Calculated properties

Q: What does r2SCAN meta-GGA give for rock-salt zirconium(III) nitride (uniaxially strained by +2.4% along [001], zero transverse strain)?
A: The phonon-limited in-plane resistivity ρ_ab at 300 K is 15.22 μΩ-cm, the c-axis ρ_e-ph at 300 K is 19.88 μΩ-cm, the electron-phonon coupling constant λ is 0.920 and the electron MFP at 300 K is 4.235 nm.
Measurements on unstrained ZrN (Fm-3m) find a resistivity of 14 μΩ cm (298 K) and an electron–phonon coupling constant of 0.627 (by McMillan's formula from the critical temperature). Measurements on unstrained ZrN (cubic, Fm-3m) find a resistivity of 20 μΩ cm (293 K).

Task: estimate the r²SCAN+rVV10 result for BaPTe₃ (P2₁/c, No. 14).
Answer: elastic modulus c44 16.7 GPa, elastic modulus c55 17.3 GPa, elastic modulus c66 7.5 GPa, elastic modulus c15 -5.9 GPa, elastic modulus c25 1.1 GPa and elastic modulus c35 3.7 GPa

Q: What does r2SCAN meta-GGA give for Sc₂Rh₅Ir (Pbam, No. 55)?
A: The per-atom electron population of the occupied Sc(3d) states is 1.8, the occupied Sc 3d band centre relative to E_F is -2.62 eV, the per-atom electron population of the occupied Rh(4d) states is 8.3, the occupied Rh 4d band centre relative to E_F is -2.55 eV, the per-atom electron population of the occupied Ir(5d) states is 7.9 and the occupied Ir 5d band centre relative to E_F is -2.89 eV.

Task: estimate the r2SCAN meta-GGA result for Ca2Cu3AuSn4 (P-4m2).
Answer: average Bader charge of Ca 1.43 e, average Bader charge of Cu -0.41 e, average Bader charge of Au -1.04 e and average Bader charge of Sn -0.15 e

Q: What does r2SCAN meta-GGA give for BaPdZnAl (R3m, No. 160)?
A: The plasma frequency is 4.91 eV, the Fermi velocity v_F (rms) is 5.96 ×10⁵ m/s, the ρλ is 13.8 ×10⁻¹⁶ Ω m², the lowest free-carrier plasma energy is 2.09 eV, the max. plasma freq. is 5.83 eV and the product of bulk resistivity and mean free path (ρ_0λ) along the optimal axis is 10.2 ×10⁻¹⁶ Ω m².

Task: estimate the r2SCAN meta-GGA result for Rb6OsF12 (R-3).
Answer: magnetisation μ_0M 0.10 T

Q: What does r2SCAN meta-GGA give for the (0001) surface plane of NiAs-type titanium monoantimonide (P6₃/mmc, No. 194) (terminated by a half-occupied layer of Sb, with Ti beneath)?
A: The outward displacement of the outermost Sb atoms relative to the slab centre is 0.09 Å.

Task: estimate the r2SCAN meta-GGA result for rock-salt NaCl (Fm-3m).
Answer: pressure derivative of the band gap 154 meV/GPa, calculated V(dE_g/dV) -4.25 eV, calculated rate of change of the minimum vertical gap with the natural logarithm of volume -4.25 eV and bulk modulus B 27.5 GPa
In the lab, it shows a bulk modulus of 24.1 GPa.

Task: estimate the r²SCAN+rVV10 result for RbBaTaS4 (Pnma).
Answer: pressure derivative of the band gap -40.8 meV/GPa, calculated V(dE_g/dV) 1.21 eV, calculated rate of change of the minimum vertical gap with the natural logarithm of volume 0.96 eV and bulk modulus B 29.7 GPa

Task: estimate the r2SCAN meta-GGA result for barium metaantimonate (P3̄1m, No. 162).
Answer: energy offset between the first and second valence bands 0.01 eV

Task: estimate the r2SCAN meta-GGA result for KNd2CuS4 (Cmcm) (at 300 K).
Answer: frequency at which the normalised accumulated lattice thermal conductivity for 100 nm crystallites reaches 50% 51 cm^-1 and frequency at which the normalised accumulated lattice thermal conductivity for 100 nm crystallites reaches 90% 126 cm^-1

Task: estimate the r²SCAN + spin-orbit coupling result for C₈H₁₀Br₂MnN₄O₂ (C2/c, No. 15).
Answer: magnetocrystalline anisotropy energy per unit volume 0.095 MJ/m³ and E_MCA 0.18 meV per magnetic atom

Task: estimate the r2SCAN meta-GGA result for Cu₄Au (I4/m, No. 87).
Answer: L* (CIELAB colour) 84, CIE 1976 a* coordinate 0.00, CIELAB b* (+ yellow, − blue) 9 and CIE 1976 a,b chroma 9

Q: What does r2SCAN meta-GGA give for TiRh₄Zn₂Sn (P4/mmm, No. 123)?
A: The calculated band gap is 0.00 eV.

Q: What does r²SCAN with HSE06 band edges give for a F vacancy in lithium hexafluoroarsenate(V) (R3̄, No. 148)?
A: The ε(+1/0) − E_v is 4.70 eV, the donor ionization energy (+1/0) is 3.68 eV, the acceptor ionization energy (0/−1) is 5.78 eV and the E_c − ε(0/−1) is 2.59 eV.

Q: What does r²SCAN+U give for Na₄Mn₂O₅ (Fddd, No. 70)?
A: The pressure derivative of the band gap is 24.0 meV/GPa, the calculated V(dE_g/dV) is -2.05 eV, the calculated rate of change of the minimum vertical gap with the natural logarithm of volume is -2.06 eV, the volume scaling exponent of the magnetic moment is 0.22 and the bulk modulus B is 85.3 GPa.

Q: What does r²SCAN+rVV10 give for paramelaconite (Cu₄O₃) (remark: in its own antiferromagnetic order)?
A: The net magnetic moment μ is 0.00 μB per atom.

Task: estimate the HSE06+D3 result for cadmium(II) telluride (P4₂/mnm, No. 136).
Answer: volume 35.2 Å³ per atom
Experiment gives CdTe (F-43m) a volume of 34.01 Å³/atom (diffraction).

Q: What does r²SCAN+rVV10 give for GaRhSe₃ (R3m, No. 160)?
A: The ΔH_f is -0.59 eV atom⁻¹.

Q: What does r2SCAN meta-GGA give for Zr₃TaAl₂C₂ (P3m1, No. 156) (remark: metallic, and in good metals electrons carry most of the heat)?
A: The B/G is 1.39, the longitudinal acoustic velocity is 6.54 km/s, the transverse acoustic velocity is 3.96 km/s, the average speed of sound is 4.38 km/s, the Debye temperature is 512 K and the minimal lattice thermal conductivity (k_min) is 1.2 W/(m K).

Task: estimate the r²SCAN with HSE06 band edges result for substitutional N on the O site in dilithium peroxide (P6̄2m, No. 189) (2e site (0, 0, 0.31)).
Answer: number of unpaired electrons in the +1 charge state 0.00, number of unpaired electrons in the 0 charge state 1 and number of unpaired electrons in the -1 charge state 0.00

Task: estimate the r2SCAN meta-GGA result for the (100) surface plane of cubic Laves phase ScIr₂ (terminated by a half-occupied layer of Sc, with 2 Ir beneath).
Answer: direction-averaged surface stress (tensile positive) 2.1 N/m

Q: What does r²SCAN+U give for knorringite (Mg₃Cr₂Si₃O₁₂) (evaluated at temperature T = 300 K)?
A: The lattice component of thermal conductivity (κ_l) is 2.2 W/(m K), the κ_lat without phonon-isotope scattering is 2.3 W/(m K), the lattice thermal conductivity of a polycrystal with 100 nm grains is 2.1 W/(m K), the phonon thermal diffusivity is 0.75 mm²/s, the isochoric volumetric heat capacity is 2.87 MJ/(m³ K) and the heat-capacity-weighted mean anharmonic linewidth relative to frequency (%) is 5.7.

Task: estimate the r²SCAN+U result for CaCu₂GaF₈ (C2/m, No. 12).
Answer: density of states at the Fermi level 0.50 per eV per atom